Calculated properties

PBEsol+DMFT gives Co2 Cr1 Cu1 N1 (P4/mmm, no. 123) a Sommerfeld coefficient γ of 43.025 mJ/(mol K²).
PBEsol+DMFT predicts that Ag1 Al1 Pt1 Ru1 (F-43m, no. 216) has a Sommerfeld coefficient γ of 20.828 mJ/(mol K²).
PBEsol+DMFT gives Au1 C2 Ge1 Mo4 (P-6m2, no. 187) (uniaxial [11-20] strain of -2.4%) a Sommerfeld coefficient γ of 11.008 mJ/(mol K²).
PBEsol+DMFT predicts that Ni1 Pt1 (Pmma, no. 51) (under 6 GPa) has a Sommerfeld coefficient γ of 16.508 mJ/(mol K²). In the lab, Pt0.5Ni0.5 (alloy, disordered fcc, Fm-3m) at ambient pressure shows a Sommerfeld coefficient of 12.81 mJ/(mol K²) (polycrystal, disordered, low-temperature specific heat).
PBEsol+DMFT gives tetragonal SrCuO2 a Sommerfeld coefficient γ of 2.708 mJ/(mol K²).
PBEsol+DMFT gives Co1 Ni3 Ru4 (Imm2, no. 44) a Sommerfeld coefficient γ of 37.952 mJ/(mol K²).
PBEsol+DMFT gives Mn2 Sb3 (R-3c, no. 167) a Sommerfeld coefficient γ of 61.05 mJ/(mol K²).
PBEsol+DMFT predicts that TiP (R3m) has a Sommerfeld coefficient γ of 1.846 mJ/(mol K²).
PBEsol+DMFT gives La1 Pb1 Ru1 Si1 (P21/m, no. 11) a Sommerfeld coefficient γ of 4.112 mJ/(mol K²).
PBEsol+DMFT gives Nb5 Ta2 (I4/mmm, no. 139) a Sommerfeld coefficient γ of 26.488 mJ/(mol K²).
PBEsol+DMFT gives NbAs2 (C2/m) (+1.2% biaxial strain in the (001) plane) a Sommerfeld coefficient γ of 0.552 mJ/(mol K²). Experimentally, NbAs2 (C2/m) has a Sommerfeld coefficient of 0.45 mJ/(mol K²) (from the specific heat, on a single crystal).
PBEsol+DMFT predicts that W2VSe4Te2 (P3m1) has a Sommerfeld coefficient γ of 25.236 mJ/(mol K²).
PBEsol+DMFT predicts that Ag6 Ir2 Ru1 (Immm, no. 71) has a Sommerfeld coefficient γ of 28.719 mJ/(mol K²).
PBEsol+DMFT gives the (110) surface of Al2 Co3 Cu1 (P4mm, no. 99) (3.9 Å thick) a Sommerfeld coefficient γ of 82.80 mJ/(mol K²).
PBEsol+DMFT gives ZrTa2Fe3 (P4/mmm) a Sommerfeld coefficient γ of 41.994 mJ/(mol K²).
PBEsol+DMFT gives Pd1 Ta2 (P4/nmm, no. 129) a Sommerfeld coefficient γ of 6.165 mJ/(mol K²).